chalcopyrite ZnSiP2 (space group I-42d) was studied in r2SCAN, where its powder SHG coefficient equals 44.3 pm/V, its max. d$_{SHG}$ (all polarizations parallel) equals 60.5 pm/V and its Miller δ equals 0.072 pm/V. Zn vacancy in Cd7ZnTe8 (space group F-43m) (in the growth that favours it most) was studied in r2SCAN+rVV10 with HSE06 band edges (remark: further charges may be stable), where its formation energy with the Fermi level at midgap equals 0.89 eV. Within r2SCAN, Ta$_2$AuZn (space group Cmm2, orthorhombic) is found to have a Bader volume averaged over Ta sites of 16.8 Å3, a Bader volume averaged over Au sites of 19.4 Å3 and a Bader volume averaged over Zn sites of 14.0 Å3. MnNi$_2$As (space group P4/mmm, tetragonal) was studied in PET-OMat-S (machine-learned potential), where its volume equals 12 Å³ per atom. Within r2SCAN, melt-quenched amorphous Hf–La–Si–O (19.6 at.% Hf, 10.5 at.% La, 4.9 at.% Si and 64.9 at.% O) (remark: a learned potential made the glass) is found to have a static relative permittivity of 18.265. Mg$_3$Pd$_2$In$_2$ (space group R$\bar{3}$m, rhombohedral) was studied in r2SCAN, where its electric field gradient V$_{zz}$ at Pd equals 3.85 ×10²¹ V/m², its EFG asymmetry (Pd) equals 0.00, its size of the Pd NMR quadrupolar coupling C$_Q$ equals 61.5 MHz, its maximum palladium nuclear quadrupole resonance (NQR) frequency equals 18.4 MHz, its electric field gradient V$_{zz}$ at In equals 14.6 ×10²¹ V/m² and its EFG asymmetry (In) equals 0.00. KYCdBr6 (space group P-31c) was studied in r2SCAN+rVV10, where its effective hole mass parallel to the ab plane equals 4.7 mₑ and its hole effective mass along [001] equals 9.6 mₑ. Within r2SCAN, Ca$_2$PtP (space group Amm2, orthorhombic) is found to have an average imaginary part of the interband relative permittivity (800–2500 nm) of 9.6. Within r2SCAN, PtAs2 (space group Pnnm) is found to have a L* of 77, a CIELAB a* of 1, a b* value of -1 and a C* (CIELAB color) of 1. Within r2SCAN, LaMnPdSi2 (space group I-4m2) is found to have a T$_{Curie}$ of 316 K, a MFA critical temperature T$_c$ of 415 K, an asymptotic Curie temperature of 415 K and a spin wave (SW) bandwidth W$_{SW}$ of 90 meV. Within PBEsol, Mg2Hg3Zn3Se8 (space group P3m1) is found to have an incompressibility of 53 GPa. W (ε_[110] = +2.25%, uniaxial) was studied in PET-MAD-S 1.6 (machine-learned potential), where its volume equals 16 Å³ per atom. Measurements on unstrained W (Im-3m) find a volume of 15.85 Å³/atom (298 K, diffraction). Sr$_2$Pt$_2$Al (space group C2/c, monoclinic) was studied in r2SCAN, where its L* equals 81, its CIELAB a* equals -3, its b* value equals 7 and its C* (CIELAB color) equals 8. Within HSE06, SrZnS$_2$O$_8$ (space group P$\bar{3}$, trigonal) is found to have a calculated band gap of 7.3 eV. Mg4N2BrI (space group R-3m) was studied in PBEsol, where its minimum optical phonon frequency ω$_{min}$ at the Γ point (imaginary modes negative) equals 45.22 cm⁻¹. Within rMS-RPBEl, Ti3Pd2 (space group P4/mmm) is found to have a calculated band gap of 0.0 eV. Within HSE06, SrCr(AsO4)2 (space group C2/m) is found to have a calculated band gap of 2.4 eV. Within HSE06, Rb5PtO2Se (space group P4/mmm) is found to have a calculated direct band gap of 1.67 eV. Within r2SCAN, La$_8$CuSi$_2$ (space group C2/m, monoclinic) is found to have an average QTAIM charge of La of 0.69 e, an average QTAIM charge of Cu of -1.68 e and an average QTAIM charge of Si of -1.93 e. BaCuSiTe$_3$ (space group Pc, monoclinic) was studied in r2SCAN, where its volume equals 32 Å³ per atom. Within r2SCAN+rVV10, the (11$\bar{2}$) surface plane of Sr$_2$Mg(BO$_3$)$_2$ (space group C2/m, monoclinic) is found to have a surface energy per unit area of 0.9 J m-2. GeBN$_2$Cl (space group P3, trigonal) was studied in r2SCAN+rVV10, where its D$_{calc}$ equals 2.64 g/cm^3, its energy relative to competing phases equals 40 meV atom⁻¹ and its cohesion energy equals 5.15 eV atom⁻¹. CuZnGa (space group Pnma, orthorhombic) was studied in r2SCAN, where its reflectance dip wavelength equals 520 nm and its reflectivity at the dip wavelength equals 63 %. H diffusing interstitially in AlAs (q = +1) was studied in CCSD(T) embedded in RPA+, where its E$_m$ (3D) equals 0.59 eV.